DFT results

* HgInF₄ (P-1, No. 2): HSE06, on the structure from r2SCAN high-frequency dielectric constant (HSE06) 2.58
* Li₂CoF₄ (Cmmm, No. 65): r2SCAN+rVV10 atomic volume 10 A^3/atom
* HfSnO3 (R3m): HSE06 computed band gap E_g 3.7 eV
* Sm2MgCu2 (P4/mbm): r²SCAN ρ 6.70 g/cm^3, electronic DOS g(E_F) 0.87 per eV per atom
* SrPbTi₂O₆ (I-42m, No. 121): PBE (remark: doubtful) m_h* (harmonic average over directions) 1.018 m_e
* YCu7O12 (Im-3): r²SCAN E_f -1.0 eV atom⁻¹
* BN (P6₃/mmc, No. 194), +2% equibiaxial strain in (0001): GW (G0W0 from PBE) computed minimum vertical band gap 5.077 eV [lab value: BN (hexagonal (layered), P63/mmc): smallest direct gap = 6.42 eV (film, 300 K, photocurrent excitation spectroscopy)]
* PdPt₃Ge₂Si₂ (Pm, No. 6): PBE E_f -0.5 eV atom⁻¹
* zinc-blende AlAs (F-43m, No. 216), 2 GPa: GW (G0W0 from PBE) computed minimum vertical band gap 2.931 eV [lab value: AlAs (F-43m) at ambient pressure: smallest direct gap = 3.1 eV]
* CuAlTe₂ (P-4m2, No. 115): HSE06+D3 E_f -0.4 eV atom⁻¹
* Zr₅Pb₃Sn (P6₃/mcm, No. 193): HSE06 computed band gap E_g 0.0 eV
* K₂Mg₂H₃F₃ (R-3m, No. 166), start: r²SCAN: GW (G0W0 from r2SCAN) computed band gap E_g 7.8 eV